Calculated properties

r²SCAN with independent particles and HSE06's gap, where absorption reaches 1 per μm gives AgYBaO3 (No. 12) an absorption onset (α = 1 μm⁻¹) of 2.39 eV. r2SCAN gives Ni2CaSi (No. 194) a room-temperature resistivity of 12 μΩ cm. PBE gives Ho3FeAl3Si2 (P-62m) (remark: 4f moments left out) a maximum local magnetic moment of 0.94 μB, a net magnetization of 0.00 T, a Fermi-level spin polarization magnitude of 0.0 % and an energy by which FM order is favored over the best competing order of -13 meV per magnetic atom. r2SCAN predicts that AgK3 (No. 225) has a magnetization M of 0.0 μB per atom. r2SCAN predicts that LuS (lutetium monosulfide) (No. 225) (with the lattice vectors of ScS) has an electronic DOS in a window of about ±0.2 eV centered on the Fermi energy of 0.360 states/eV per atom, an average vF of 10.69 10⁵ m/s, an orientationally averaged unscreened plasma frequency of 7.944 eV and an orientation-averaged ρλ product of 8.655 10⁻¹⁶ Ω m². PBEsol gives NaIn (Fd-3m) (+2.4% biaxial strain in the (001) plane, other dimensions held) a lowest zone-center optical phonon frequency (negative if imaginary) of 88.95 1/cm, a ρab (phonon-limited, 300 K) of 30.59 μΩ cm, a phonon resistivity ρph parallel to c at room temperature of 33.71 μΩ cm, an electron-phonon coupling constant λ of 0.381 and an electron mean free path λ (300 K) of 9.558 nm. r2SCAN gives Ru7Sc4Ge6 (No. 229) a mean atomic volume of 16 Å³ per atom. r2SCAN predicts that IrK4O5 (No. 79) has a ρ of 4.09 g/cm3, a decomposition energy (negative if stable) of 22 meV per atom and an E_coh of 3.82 eV per atom. LDA gives SnZnMg (No. 216) a C44 of 30.78 GPa, a Hill-averaged Poisson ratio of 0.303, a vL (polycrystal) of 4.174 km/s, a shear sound speed (polycrystalline) of 2.220 km/s and a θD from elastic constants of 269.6 K. PET-OMAD-S (machine-learned potential) predicts that NbHf2C2N (No. 107) has a mean atomic volume of 12 Å³ per atom. r2SCAN gives KBBr4 (No. 52) a formation energy from the elements of -1.1 eV per atom. r²SCAN+rVV10 gives Ga2ZnSiP4 (No. 121) a mean atomic volume of 19 Å³ per atom. HSE06 gives chalcopyrite AGSe (No. 122) a magnetization M of 0.0 μB per atom. PBEsol gives stishovite (SiO2) (P42/mnm) a compression modulus of 294 GPa. In the lab, it shows a bulk modulus of 288 GPa (stishovite, isothermal, based on K' = 6). HSE06 gives Ga2Se2S (No. 44) a calculated direct band gap of 2.49 eV. r2SCAN gives the point defect N(O) in Pb2K2O3 (No. 199) a room-temperature spectral width of the acceptor emission of 0.39 eV and a Huang-Rhys factor of the defect of 11.3. LDA gives ZB gallium arsenide (uniaxial strain ε = +2.4% along [110]) a mean atomic volume of 22 Å³ per atom. Experimentally, unstrained GaAs (F-43m) has a volume of 22.59 Å³/atom (diffraction). PET-OMat-S (machine-learned potential) gives AlRu2Ni (No. 216) a lowest zone-center optical phonon frequency (negative if imaginary) of 129.9 1/cm. r2SCAN gives half-Heusler SnPdZr a mh* along the heaviest direction of 0.76 mₑ, a DOS effective mass md* for holes of 2.58 mₑ, a VB1–VB2 splitting at the VBM of 0.00 eV and a closest approach in energy of the top valence band to the next lower band around the VBM of 0.00 eV. r²SCAN+rVV10 predicts that Tl2Se (thallium(I) selenide) (No. 157) has a ρ of 8.76 g/cm3, a decomposition energy (negative if stable) of -56 meV per atom and an E_coh of 2.89 eV per atom. When Tl2Se (phase not stated) is measured, the density is 9.05 g/cm³ (298 K) and the cohesive energy is 2.37 eV per atom (heats of formation). r2SCAN predicts that B2 AuMg (No. 221) (uniaxial strain ε = -2.4% along [001]) has a lowest zone-center optical phonon frequency (negative if imaginary) of 197.8 1/cm, a ρab (phonon-limited, 300 K) of 5.808 μΩ cm, a phonon resistivity ρph parallel to c at room temperature of 5.891 μΩ cm, an electron-phonon coupling constant λ of 0.393 and an electron mean free path λ (300 K) of 16.06 nm. PBEsol predicts that InCuPt2 (No. 123) has a compression modulus of 198 GPa. PBE predicts that TiCo3Al2 (Pmma) has a mean atomic volume of 12 Å³ per atom. LDA predicts that rock-salt scandium nitride has an electronic DOS in a window of about ±0.4 eV centered on the Fermi energy of 0.043 states/eV per atom. PBEsol gives B2 ZrRu (Pm-3m) (at 8 GPa) a mean atomic volume of 16 Å³ per atom. In experiments on ZrRu (Pm-3m) at ambient pressure, the volume is 17.16 Å³/atom (diffraction). r2SCAN gives LuOBr (P4/nmm) a magnetization M of 0.0 μB per atom. r2SCAN gives In3Li (No. 194) a formation energy from the elements of -0.2 eV per atom. r²SCAN+rVV10 predicts that NaMgPO4 (sodium magnesium phosphate) (No. 4) has a static dielectric constant κ of 8. r²SCAN+U+rVV10 gives WF3 (tungsten trifluoride) (No. 221) a ρ of 5.71 g/cm3. PBEsol, at 300 K with vibrations predicts that SmNbO4 (C2/c) has an atomic volume at room temperature with phonon contributions (PBEsol) of 12.85 Å³ per atom. PBE predicts that Zn2Ru2NdB (No. 123) has a formation energy from the elements of -0.4 eV per atom. vdW-DF-cx gives PbH2GeO4 (No. 122) a calculated direct gap Eg,dir of 4.051 eV.